Q: What does r2SCAN, harmonic give for Ti2RhGa8 [P4/mmm]?
A: The ω_upper/ω_lower of the lowest phonon gap (r2SCAN, 1 if none) is 1, the phonon zero-point energy computed with the r2SCAN functional is 28.7 meV/atom and the S_vib(298 K, r2SCAN) is 384 J/(mol K).

Task: estimate the r2SCAN+rVV10, harmonic result for PtPdBr4 [R-3].
Answer: ω_upper/ω_lower of the lowest phonon gap (r2SCAN, 1 if none) 1.04, phonon zero-point energy computed with the r2SCAN functional 25.2 meV/atom and S_vib(298 K, r2SCAN) 243.0 J/(mol K)

Task: estimate the PBEsol, quasi-harmonic to first order, at constant pressure result for Ag2BaGeS4 [I-42m].
Answer: molar heat capacity C_p at 300 K using the PBEsol functional 187.2 J/(mol K)

Experimentally, Ba (Im-3m) has a linear thermal expansion coefficient of 20.6 10⁻⁶/K (298 K, CRC Handbook value), a Grüneisen parameter of 0.9 (298 K, approximate) and a heat capacity of 28.1 J/(mol K) (298 K). Experimentally, Ba (bcc, Im-3m) has a standard entropy of 62.8 J/(mol K) (298 K).
Q: What does DFT (PBEsol) give for face-centered cubic barium (Ba)?
A: The coefficient of linear expansion at 300 K averaged over the three principal axes is 17.04 ppm/°C, the Grüneisen parameter at 300 K is 0.584, the constant-pressure heat capacity at 300 K is 26.22 J/(mol K) and the entropy at 298.15 K is 62.77 J/(mol K).

Task: estimate the DFT (PBEsol) result for RuWN [P4/nmm].
Answer: softest optical mode frequency at q = 0 (negative if unstable) 83.27 cm^-1, coefficient of linear expansion at 300 K averaged over the three principal axes 6.451 ppm/°C, Grüneisen parameter at 300 K 2.261, constant-pressure heat capacity at 300 K 63.57 J/(mol K) and entropy at 298.15 K 75.12 J/(mol K)

Task: estimate the DFT (PBEsol) result for Mo2Ti [I4/mmm].
Answer: entropy at 298.15 K 83.55 J/(mol K)

Task: estimate the PBEsol, quasi-harmonic to first order, at constant pressure result for TaZrN2 [P63/mmc].
Answer: molar heat capacity C_p at 300 K using the PBEsol functional 79.6 J/(mol K)

Task: estimate the self-consistent phonons (a learned potential corrected by PBEsol, on DFT's structure as the potential relaxed it when warm) result for CaBa2TeO6 [Fm-3m] (temperature: 1200).
Answer: SCPH phonon entropy at 1200 K using a machine-learned potential corrected to PBEsol 562 J/(mol K) and temperature from which it is stable by SCPH as relaxed by a learned potential corrected to PBEsol 290 K

Q: What does a learned potential, quasi-harmonic to first order, at constant pressure, on a structure that the potential relaxed and DFT didn't give for AuNaK6Se3 [P63mc]?
A: The heat capacity at constant pressure at 300 K by a learned potential is 275 J/(mol K).

Q: What does DFT (PBEsol) give for matlockite-type SrFCl [P4/nmm]?
A: The entropy at 298.15 K is 95.49 J/(mol K).

Task: estimate the r2SCAN, harmonic, at constant volume result for Cu2HgSnS4 [I-42m] (element: Cu).
Answer: lattice specific heat at 298 K in the harmonic approximation (r2SCAN) 184.0 J/(mol K)

Task: estimate the PET-MAD, quasi-harmonic to first order, at constant pressure (on a structure that the potential relaxed and DFT didn't) result for thorite (thorium silicate) (ThSiO4).
Answer: heat capacity at constant pressure at 300 K by a learned potential 106.8 J/(mol K)

Q: What does PBEsol+DMFT at 600 K with a fixed double counting give for NiAs-type titanium monoantimonide (TiSb) (double counting: fixed, kelvin: 600)?
A: The magnetic-ion share of the DMFT DOS at the gap edge where that share is smaller (0 if gapless or if a wide band sets the gap) is 0.0 % and the electronic heat capacity coefficient by DMFT is 6.6 mJ/(mol K²).

When CdCl2 (C19, R-3m) is measured, the standard entropy is 115.3 J/(mol K) (298 K). When CdCl2 (R-3m) is measured, the heat capacity is 17.85 cal/(mol K) (298 K).
Q: What does DFT (PBEsol) give for cadmium chloride (CdCl2) [Pnnm]?
A: The softest optical mode frequency at q = 0 (negative if unstable) is 52.32 cm^-1, the coefficient of linear expansion at 300 K averaged over the three principal axes is 21.69 ppm/°C, the Grüneisen parameter at 300 K is 1.304, the constant-pressure heat capacity at 300 K is 73.44 J/(mol K) and the entropy at 298.15 K is 120.96 J/(mol K).

Q: What does DFT (PBEsol) give for L12 Pt3Lu [Pm-3m]?
A: The softest optical mode frequency at q = 0 (negative if unstable) is 121.8 cm^-1, the coefficient of linear expansion at 300 K averaged over the three principal axes is 9.164 ppm/°C, the Grüneisen parameter at 300 K is 2.315, the constant-pressure heat capacity at 300 K is 100.60 J/(mol K) and the entropy at 298.15 K is 160.24 J/(mol K).

Task: estimate the PBEsol, quasi-harmonic to first order, at constant pressure, with the electrons' part, if any result for GaNb5Sb2 [I4/mcm].
Answer: molar heat capacity C_p at 300 K using the PBEsol functional 193.6 J/(mol K)

Task: estimate the PBEsol, quasi-harmonic to first order, at constant pressure result for GdAcO3 [Pnma].
Answer: molar heat capacity C_p at 300 K using the PBEsol functional 109.0 J/(mol K)

Task: estimate the PBEsol, quasi-harmonic to first order, at constant pressure result for MgCrHf2N4 [I-4m2].
Answer: molar heat capacity C_p at 300 K using the PBEsol functional 155.2 J/(mol K)

Q: What does DFT (PBEsol) give for TlRbO2 [R-3m]?
A: The softest optical mode frequency at q = 0 (negative if unstable) is 71.31 cm^-1, the coefficient of linear expansion at 300 K averaged over the three principal axes is 15.46 ppm/°C, the α_⊥c(300 K) is 13.73 ppm/°C, the linear thermal expansion coefficient parallel to the c axis at 300 K is 18.93 ppm/°C, the Grüneisen parameter at 300 K is 1.662 and the constant-pressure heat capacity at 300 K is 92.00 J/(mol K).

Task: estimate the PBEsol, quasi-harmonic to first order, at constant pressure, with the electrons' part, if any result for InCaLi2 [Fm-3m].
Answer: molar heat capacity C_p at 300 K using the PBEsol functional 96.8 J/(mol K)

Experimentally, GaF3 (R-3c) has a standard entropy of 96 J/(mol K) (298 K).
Q: What does PET-OMAD-S (machine-learned potential) give for rhombohedral gallium fluoride (GaF3)?
A: The entropy at 298.15 K is 88.16 J/(mol K).

Q: What does PET-OMAD-S (machine-learned potential) give for dicalcium nitride (Ca2N) [R-3m]?
A: The softest optical mode frequency at q = 0 (negative if unstable) is 178.2 cm^-1, the coefficient of linear expansion at 300 K averaged over the three principal axes is 4.829 ppm/°C, the Grüneisen parameter at 300 K is 0.080, the constant-pressure heat capacity at 300 K is 65.67 J/(mol K) and the entropy at 298.15 K is 73.23 J/(mol K).

Q: What does DFT (PBEsol) give for Mg3ZnSe4 [Cm]?
A: The direction-averaged optical dielectric constant is 5.303, the coefficient of linear expansion at 300 K averaged over the three principal axes is 4.281 ppm/°C, the Grüneisen parameter at 300 K is 0.433, the constant-pressure heat capacity at 300 K is 185.52 J/(mol K), the entropy at 298.15 K is 275.68 J/(mol K) and the directionally averaged long-wavelength refractive index is 2.303.

Q: What does DFT (PBEsol) give for defect chalcopyrite Al2HgSe4?
A: The softest optical mode frequency at q = 0 (negative if unstable) is 50.06 cm^-1, the coefficient of linear expansion at 300 K averaged over the three principal axes is 8.279 ppm/°C, the Grüneisen parameter at 300 K is 0.602, the constant-pressure heat capacity at 300 K is 161.77 J/(mol K) and the entropy at 298.15 K is 256.20 J/(mol K).

Q: What does PBEsol, quasi-harmonic to first order, at constant pressure, with the electrons' part, if any give for Ga2ZnPdLi2 [P-3m1]?
A: The molar heat capacity C_p at 300 K using the PBEsol functional is 141.6 J/(mol K).

Experiment gives Li2TiO3 (C2/c) a standard entropy of 21.93 cal/(mol K) (298 K).
Q: What does r2SCAN, harmonic give for lithium metatitanate (Li2TiO3) [Imm2]?
A: The ω_upper/ω_lower of the lowest phonon gap (r2SCAN, 1 if none) is 1, the phonon zero-point energy computed with the r2SCAN functional is 74.2 meV/atom and the S_vib(298 K, r2SCAN) is 87.6 J/(mol K).

Q: What does DFT (PBEsol) give for sulvanite Cu3NbSe4 [P-43m]?
A: The softest optical mode frequency at q = 0 (negative if unstable) is 73.01 cm^-1, the coefficient of linear expansion at 300 K averaged over the three principal axes is 11.75 ppm/°C, the Grüneisen parameter at 300 K is 0.791, the constant-pressure heat capacity at 300 K is 189.44 J/(mol K) and the entropy at 298.15 K is 280.80 J/(mol K).

Task: estimate the PBEsol, quasi-harmonic to first order, at constant pressure, with the electrons' part, if any result for Mo2Th2C3 [C2/m].
Answer: molar heat capacity C_p at 300 K using the PBEsol functional 144.2 J/(mol K)

Q: What does PBEsol, quasi-harmonic to first order, at constant pressure give for Ti2BC [Cmcm]?
A: The molar heat capacity C_p at 300 K using the PBEsol functional is 70.8 J/(mol K).

Q: What does PBEsol, harmonic, at constant volume give for Zn2Pd3TiH [P4/mmm]?
A: The isochoric heat capacity at T = 298 K from harmonic lattice dynamics (DFT-PBEsol) is 148.4 J/(mol K).

Task: estimate the PET-OMAD-S (machine-learned potential) result for full-Heusler SnPd2Lu.
Answer: softest optical mode frequency at q = 0 (negative if unstable) 74.92 cm^-1, coefficient of linear expansion at 300 K averaged over the three principal axes 18.68 ppm/°C, Grüneisen parameter at 300 K 3.016, constant-pressure heat capacity at 300 K 102.80 J/(mol K) and entropy at 298.15 K 186.48 J/(mol K)

Q: What does DFT (PBEsol) give for MoRu [P-6m2]?
A: The entropy at 298.15 K is 64.72 J/(mol K).